| Compound | Symmetry | Functional | Result | lab value |
|---|---|---|---|---|
| CaCuAu | C2/m | DFT-r2SCAN | electric field gradient V_zz at Ca 0.21 ×10²¹ V/m²; Ca-site field-gradient asymmetry parameter 0.66; absolute value of the nuclear quadrupole coupling constant of calcium 0.203 MHz; highest NQR transition frequency for Ca 0.042 MHz; electric field gradient V_zz at Cu 3.14 ×10²¹ V/m²; Cu-site field-gradient asymmetry parameter 0.05 | - |
| CaCdO2 | P4/mmm | DFT-HSE06 | theoretical VBM–CBM gap 1.79 eV | Cd0.5Ca0.5O (alloy, Fm-3m): optical gap = 2.83 eV |